At the DFT (r2SCAN) level, ScZr2Sn (space group Cmcm) shows a states at the Fermi level of 0.43 per eV per atom. At the r²SCAN+U level, Zn2Mn3O8 (space group P63mc) shows a rms displacement along one axis at 0 K (Zn) of 0.040 Å, a rms displacement along one axis at 0 K (Mn) of 0.035 Å and a rms displacement along one axis at 0 K (O) of 0.051 Å. At the DFT (r2SCAN) level, 2H-elemental silicon shows a gap slope with pressure of -21.9 meV/GPa, a calculated gap slope with log volume of 2.12 eV, a calculated least direct gap slope with log volume of -2.98 eV and a hydrostatic bulk modulus of 96.8 GPa. As measured, Si (Fd-3m) has a pressure slope of the gap of -14.1 meV/GPa. As measured, Si (diamond, Fd-3m) has a bulk modulus of 97.9 GPa (isothermal). At the DFT (r2SCAN) level, SrAu4ZnIn (space group I-4m2) shows a permittivity at 633 nm (ε1) of -13 and a permittivity at 633 nm (ε2) of 21. According to DFT (r2SCAN), the (1 3 0) facet of V3BO (space group Cmcm) has a work function of 3.97 eV. According to DFT (r2SCAN), hilgardite-1A (Ca2B5O9Cl·H2O) has an elastic constant (C45) of -0.4 GPa, an elastic constant (C46) of -1.2 GPa and an elastic constant (C56) of 2.9 GPa. According to DFT-PBEsol, VRh (space group Cmmm) has a volume of 13.2 Å³/atom. Measurements on VRh (P4/mmm) find a volume of 13.58 Å³/atom (diffraction). According to DFT (LDA), B2 NiMn (space group Pm-3m) ([111] axis strained uniaxially by +1.5%) has a density of states within about 0.2 eV of the Fermi level of 0.735 states/eV per atom, a mean Fermi velocity of 3.435 10⁵ m/s, a spin polarisation near the Fermi level of -65.54 %, a largest spin moment on one atom of 3.577 μB, an energy relative to the unstrained cell of 2.305 meV/atom and a uniaxial stress, positive in tension of 4.213 GPa. According to DFT (r2SCAN), Y2Pt8As (space group Amm2) has a reflectance (450 nm) of 56 %, a reflectance (550 nm) of 58 %, a reflectance (633 nm) of 61 % and a reflectance (650 nm) of 62 %. According to r²SCAN+rVV10 with HSE06 band edges, ML SnS supported on Ir(100) (remark: the sheet didn't stay whole; this method failed a lab check: a barrier's change between two contacts, against spectra) has an electron barrier of 0.819 eV and a hole barrier of 1.32 eV. According to DFT (r2SCAN), Mg2ScPaN4 (space group P2/m) has a field gradient Vzz (Sc) of -2.12 ×10²¹ V/m², a field gradient's asymmetry (Sc) of 0.83, a quadrupole coupling size (Sc) of 11.3 MHz, a highest NQR line (Sc) of 2.24 MHz, a field gradient Vzz (Pa) of 27.5 ×10²¹ V/m² and a field gradient's asymmetry (Pa) of 0.35. According to r²SCAN+U, Fr3Ce(PO4)2 (space group P-3m1) has an electrons per atom (filled shells, Ce 5d) of 1.2, a band centre from the valence band top (filled shells, Ce 5d) of -5.78 eV, an electrons per atom (filled shells, Ce 4f) of 1.2, a band centre from the valence band top (filled shells, Ce 4f) of -0.27 eV, an electrons per atom (filled shells, P 3p) of 1.1 and a band centre from the valence band top (filled shells, P 3p) of -6.80 eV. According to r²SCAN+rVV10 with HSE06 band edges, a vacant Mo site in 3R-molybdenum sulfoselenide (space group R3m) (remark: further charges may be stable) has a zero phonon line (hole capture at charge -2) of 0.76 eV, a relaxation energy (hole capture at charge -2) of 0.06 eV, an emission peak if radiative (hole capture at charge -2) of 0.70 eV and an emission width at 300 K (hole capture at charge -2) of 0.13 eV. According to DD-RSH-CAM, a S-on-Zn antisite in zincblende zinc(II) sulfide has a transition level above valence band (-1/-2) of 2.86 eV and a transition level below conduction band (-1/-2) of 1.23 eV. According to DFT (r2SCAN), Mg2HfFeRh4 (space group P4/mmm) has an interband ε2 (3 eV) of 16 and an interband ε2 (5 eV) of 9.1. According to r²SCAN+U, MnFe2Ti3(PO4)6 (space group P1) has a calculated least direct gap of 1.18 eV. According to DFT (r2SCAN), Ba2Pd5Si4 (space group Cmce) has a reflectance (450 nm) of 35 %, a reflectance (550 nm) of 42 %, a reflectance (633 nm) of 51 % and a reflectance (650 nm) of 52 %. At the DFT (LDA) level, W2Mo2SeTe7 (space group P3m1) (+2% strain along [1-100], no Poisson relaxation) (remark: doubtful: the gap is so narrow that the bands may be inverted) shows a hole mass (harmonic mean over directions) of 1.365 m_e. According to r²SCAN+D3(BJ), C5H10CdN4O4S2 (space group P212121) (at 4 GPa) has a longest distance from C to its first shell of neighbours of 1.323 Å and a change in volume of -12.35 %. According to r²SCAN+rVV10 with HSE06 band edges, a vacant Te site in BiIn3Te6 (space group P21/m) (2e position (0.21, 0.25, 0.57), grown under conditions most conducive to this defect) (remark: further charges may be stable) has a formation energy with Fermi level in mid gap of 0.96 eV. At the r²SCAN+rVV10 level, CaSb (space group P-62m) shows a unscreened plasma energy of free electrons of 3.17 eV, a least unscreened plasma energy over polarisations of 1.17 eV, a lowest plasmon of 12.37 eV, an interband onset of 0.35 eV and a sunlight absorbed by an opaque piece of 62 %. According to DFT (r2SCAN), Zr5Au4In (space group P4/mmm) has a net spin moment (with spin-orbit coupling) of 0.20 μB per formula unit. According to hybrid DFT (HSE06), F on O's site next to a vacancy of O in HfSiO4 (space group I41/amd) has a transition level above valence band (+3/+1) of 3.23 eV, a transition level below conduction band (+3/+1) of 4.01 eV, a transition level above valence band (+1/-1) of 5.62 eV, a transition level below conduction band (+1/-1) of 1.62 eV, a transition level above valence band (-1/-2) of 6.22 eV and a transition level below conduction band (-1/-2) of 1.02 eV. At the r²SCAN+rVV10 with HSE06 band edges level, Li3N(10-10) on top of rhombohedral Al2O3(11-23) shows a valence offset (film less substrate) of 3.61 eV and a conduction offset (film less substrate) of -2.58 eV.